compound; space group; case; functional; remark; average volume per atom [Å³ per atom]; experimental value
cubic InNbO3; Pm-3m, cubic; -; r2SCAN; -; 13.2; -
BaCaBiH; P4/nmm; -; r2SCAN+rVV10; -; 29.9; -
trigonal MgBeSe2; P3m1, trigonal; -; PBEsol; -; 21.3; -
monoclinic AlSn2Se5F; P2/m, monoclinic; -; r2SCAN+rVV10; -; 24.0; -
monoclinic La2IrSi; P2_1/m, monoclinic; -; r2SCAN; -; 25.4; -
KTbP4O12; P21; -; r2SCAN; -; 13.2; -
MgFe2O4; Imma; -; revPBE+D3; D3 may have made this false; 10.4; MgFe2O4 (P4122): volume 9.98 Å³/atom (diffraction)
rhombohedral ScHf2Zr; R3m, rhombohedral; -; r2SCAN; -; 23.1; -
rhombohedral Sc2SeTe2; R3m, rhombohedral; -2.4% biaxial strain in the (0001) plane; rev-vdW-DF2; -; 26.5; -
triclinic ReSTe; P-1, triclinic; -; rVV10; -; 22.8; ReSTe (F-43m): volume 21.19 Å³/atom (diffraction)
Mo8NiP3; P1; -; r2SCAN; -; 14.1; -
orthorhombic ScMg2Al; Pmmm, orthorhombic; -; r2SCAN; -; 20.5; -
tetragonal RbMg4P2As; P4/mmm, tetragonal; +2.4% uniaxial strain along [100]; PBEsol; -; 25.0; -
MgHfF6; Fm-3m; -; r2SCAN; -; 15.7; -
rhombohedral CsCuIn2Br8; R-3, rhombohedral; -; r2SCAN+rVV10; -; 31.6; -
C49 ZrSi2; -; -1% biaxial strain in the (001) plane; r2SCAN; -; 16.5; unstrained ZrSi2 (Cmcm): volume 16.71 Å³/atom (diffraction)
monoclinic K3PuO4(OH)2·2H2O; P2_1/c, monoclinic; -; r2SCAN; -; 12.1; -
monoclinic BaPb2Sn3Se6; C2/m, monoclinic; -; r2SCAN+rVV10; -; 29.4; -
tetragonal La3RuZn2; P4/mmm, tetragonal; -2.4% biaxial strain in the (001) plane; HSE06; -; 24.9; -
cubic ordered W0.25Mo0.75; Fm-3m, cubic; at 5 GPa; PBEsol; -; 15.2; -
cubic BAs; -; -0.8% uniaxial strain along [110]; PET-OMat-S (machine-learned potential); -; 13.9; unstrained BAs (F-43m): volume 13.63 Å³/atom (diffraction)
tetragonal LaNiCuSi2; P4/nmm, tetragonal; -; PET-OMat-S (machine-learned potential); -; 16.6; -
monoclinic BiSn4Se7; Cm, monoclinic; -; r2SCAN+rVV10; -; 27.5; -
perovskite TbCrO3; -; -; r2SCAN; -; 11.0; -